Simulation summary

compound; space group; system; experiment; functional; result
Ba3ZnAl4; P63mc; -; -; r²SCAN, harmonic; "ratio of the lowest phonon gap's upper edge to its lower (1 if there is no gap) by r2SCAN 1.16; zero-point energy by r2SCAN 26.7 meV per atom; vibrational entropy at 298 K by r2SCAN 319.2 J/(mol K)"
Mn2Sb3; R-3c; -; -; r2SCAN meta-GGA; "energy above hull 118 meV/atom; cohesive energy 2.89 eV/atom; states at Fermi level 0.42 per eV per atom; unenhanced Sommerfeld coefficient 5.00 mJ/(mol K²); density 6.75 g/cm³; formation energy with spin-orbit coupling -0.070 eV/atom"
CaPdCu4; F-43m; -; -; r2SCAN meta-GGA; "energy above hull 44 meV/atom; cohesive energy 3.83 eV/atom; states at Fermi level 0.26 per eV per atom; unenhanced Sommerfeld coefficient 3.66 mJ/(mol K²); density 7.70 g/cm³"
SrCaRh2In4; Amm2; -; -; r2SCAN meta-GGA; "energy above hull 7 meV/atom; cohesive energy 3.66 eV/atom; states at Fermi level 0.46 per eV per atom; unenhanced Sommerfeld coefficient 8.72 mJ/(mol K²); density 7.12 g/cm³"
Ti3MoIr2; P4/mmm; -; -; r2SCAN meta-GGA; "energy above hull 80 meV/atom; cohesive energy 6.39 eV/atom; states at Fermi level 0.65 per eV per atom; unenhanced Sommerfeld coefficient 9.12 mJ/(mol K²); density 11.45 g/cm³; formation energy with spin-orbit coupling -0.726 eV/atom"
wurtzite GaN; P63mc; -; linear thermal expansion coefficient = 5.6 10⁻⁶/K (single crystal, substrate), linear thermal expansion coefficient = 5.59 10⁻⁶/K (hexagonal, in the basal plane), linear thermal expansion coefficient = 3.17 10⁻⁶/K (along c, 300 K), heat capacity = 35.3 J/(mol K) (wurtzite, 300 K), standard entropy = 36.5 J/(mol K) (powder, 298 K, heat-capacity calorimetry); r2SCAN meta-GGA; "mean linear thermal expansion coefficient at 300 K 3.564 10⁻⁶/K; thermal expansion coefficient across the c axis at 300 K 3.594 10⁻⁶/K; thermal expansion coefficient along the c axis at 300 K 3.503 10⁻⁶/K; mean Grüneisen parameter at 300 K 0.825; heat capacity at constant pressure at 300 K 35.12 J/(mol K); entropy at 298.15 K 32.04 J/(mol K)"
Sc5Hf3N8; R-3m; -; -; r2SCAN meta-GGA; "vibrational entropy (50 K) 10 J/(mol K); vibrational entropy (100 K) 51 J/(mol K); vibrational entropy (200 K) 165 J/(mol K); vibrational entropy (298 K) 272 J/(mol K); vibrational entropy (600 K) 512 J/(mol K); vibrational entropy (1000 K) 706 J/(mol K)"
alpha-quartz SiO2; P3221; at 3 GPa; "SiO2 (low quartz (α), P3121) at ambient pressure: heat capacity = 44.39 J/(mol K) (298 K); SiO2 (low quartz, P3121) at ambient pressure: linear thermal expansion coefficient = 14 10⁻⁶/K (along c, 273 to 833 K); SiO2 (quartz, P3121) at ambient pressure: linear thermal expansion coefficient = 14 10⁻⁶/K (293 to 473 K), linear thermal expansion coefficient = 13.37 10⁻⁶/K (in the basal plane, 273 to 353 K); SiO2 (α-quartz, P3121) at ambient pressure: Grüneisen parameter = 0.67 (293 K)"; r2SCAN meta-GGA; "lowest optical phonon at the zone centre (negative if imaginary) 143.4 cm⁻¹; mean linear thermal expansion coefficient at 300 K 7.211 10⁻⁶/K; thermal expansion coefficient across the c axis at 300 K 8.529 10⁻⁶/K; thermal expansion coefficient along the c axis at 300 K 4.575 10⁻⁶/K; mean Grüneisen parameter at 300 K 0.571; heat capacity at constant pressure at 300 K 43.65 J/(mol K)"